DFT results

Formula; Symmetry; Case; Method; Remark; Bulk elastic modulus [GPa]; expt.
Hg5Se4S; R3m; -; r²SCAN+rVV10; -; 55; -
NiCr2S4; C2/m; -; DFT-r2SCAN; -; 81; -
orthorhombic Ag2SiO3; Cmc2_1, #36; -; r²SCAN+rVV10; -; 94; -
orthorhombic Mn2CoIn; Imm2, #44; -; DFT-r2SCAN; -; 99; -
monoclinic La4Ag3Au; Pm, #6; -; DFT-r2SCAN; -; 57; -
hexagonal Ca3BBiO3; P6_3/mmc, #194; -; MACE-MPA-0+D3(BJ) (machine-learned potential); -; 55; -
rhombohedral YPd4GaAl2; R-3m, #166; -; DFT-r2SCAN; -; 122; -
orthorhombic Y4FeGe8; Pmm2, #25; -; DFT-r2SCAN; -; 79; -
Ca2Pt2Sn; Immm; -; PET-MAD-S 1.6 (machine-learned potential); -; 77; -
monoclinic GaVSi22O48; C2, #5; -; DFT-r2SCAN; -; 36; -
ScIrPt2; P4/mmm; -; DFT-r2SCAN; -; 236; -
CrSeS; P63mc; -; r²SCAN+rVV10; -; 40; -
hexagonal CaAl12O19; P6_3mc, #186; -; DFT-r2SCAN; -; 202; -
tetragonal SrAg3Ga; I4mm, #107; -; DFT-PBEsol; -; 66; -
Sr2CaCu2; P4/mbm; -; DFT-r2SCAN; -; 28; -
monoclinic Mg2MnN2; C2/m, #12; -; DFT-r2SCAN; -; 105; -
TlHg3Cd3SnAs3Se12; P1; -; r²SCAN+rVV10; -; 25; -
tetragonal CsNaHgSe2; I-4m2, #119; -; PET-OMat-S+D3(BJ) (machine-learned potential); -; 22; -
D022 HfAl3; -; -; r²SCAN+rVV10; -; 116; -
hexagonal MgZr5In3; P6_3/mcm, #193; -; DFT-r2SCAN; -; 97; -
SrCaMgAs2; Cmc21; -; DFT-PBEsol; -; 43; -
Ag7Cd4InGe4S16; P1; -; DFT-r2SCAN; -; 53; -
tetragonal MnCo2Tl3; P4/mmm, #123; -; DFT-r2SCAN; -; 46; -
Cd14SnTe16; Cm; -; r²SCAN+rVV10; -; 35; -
hexagonal Ti2Mn3Si; P6_3/mmc, #194; -; DFT-r2SCAN; -; 107; -
Ba2MnSnO6; Fm-3m; -; r²SCAN+U; -; 163; -
Li2PbF6; P-31m; -; SevenNet-0 (machine-learned potential); -; 41; -
triclinic Ag8Zn3CoSc4F28; P-1, #2; -; DFT-r2SCAN; -; 69; -
hexagonal CuCrO2; P6_3/mmc, #194; -; r²SCAN+U; -; 173; CuCrO2 (R-3m): bulk modulus 156.7 GPa (powder, high-pressure X-ray diffraction)
tetragonal Rb2MnBr2Cl2; I4/mmm, #139; 1/1 superlattice; DFT-PBEsol; not the ground state; 21; -
rhombohedral Sr4IrO6; R-3c, #167; -; DFT-r2SCAN; -; 106; -
Si2B11P; Cmc21; -; DFT-r2SCAN; -; 160; -